Computed values

formula	space group	method	average volume per atom [A^3/atom]	experiment
CsBi2CuS4	Cmc21	r2SCAN+rVV10	25.9	volume = 26.35 Å³/atom (diffraction)